We ran r2SCAN+rVV10 on monoclinic Ca₅MgP₄ (space group Pm) and found that its density is 2.28 g/cm³, its energy above competing phases is 23 meV/atom and its cohesive energy is 3.98 eV/atom.
We ran DFT-r2SCAN on cubic CaRh (space group Pm3̄m) and found that its formation energy is -0.26 eV/atom.
We ran DFT-r2SCAN on SrGeOSe2 (space group P212121) and found that its volume is 24.9 Å³/atom.
We ran PBE+D3(BJ) on a freestanding sheet of NbSe₂ (two monolayers stacked with a 180° twist, selenium over hollow sites) and found that its density of states within about 0.2 eV of the Fermi level is 0.861 states/eV per atom and its binding energy of the two layers is 0.619 J/m².
When NaNCO (space group R3m) is calculated with DFT-PBEsol, the calculated smallest direct gap is 4.563 eV.
When cubic Na₂PbSn (space group Fm3̄m) is calculated with DFT-r2SCAN, the volume is 26.5 Å³/atom.
When orthorhombic PbSnTe₂ (space group Pmc2₁) is calculated with r2SCAN+rVV10, the net magnetic moment is 0.00 μB/atom.
We ran DFT-r2SCAN on Ta2NbWC4 (space group P-6m2) (-3% biaxial strain in the (0001) plane) and found that its lattice constant a is 2.923 Å, its lattice constant c is 11.59 Å, its density is 13.30 g/cm³, its mean distance to the nearest neighbour is 2.204 Å, its shortest distance from C to its first shell of neighbours is 2.180 Å and its longest distance from C to its first shell of neighbours is 2.265 Å.
When Sr2PdGe2O7 (space group C2/c) is calculated with DFT-r2SCAN, the density is 5.19 g/cm³ and the cohesive energy is 5.10 eV/atom.
When zinc-blende AlAs (pressure: 4 GPa) is calculated with DFT-r2SCAN, the volume is 21.8 Å³/atom. As measured, AlAs (F-43m) at ambient pressure has a volume of 22.67 Å³/atom (diffraction).
We ran DFT-r2SCAN on tetragonal Pr₂ONI (space group I4̄m2) and found that its density is 5.97 g/cm³ and its energy above competing phases is 54 meV/atom.
We ran DFT-r2SCAN on tetragonal CaYPd₄Au₂ (space group I4/mmm) (wavelength: 633, thickness: 10) and found that its least plasma energy over polarisations is 4.33 eV, its reflectance at 633 nm is 57 %, its plasmonic quality −ε1/ε2 at 633 nm is 0.00, its lightness L* is 78, its redness a* is 3 and its yellowness b* is 2.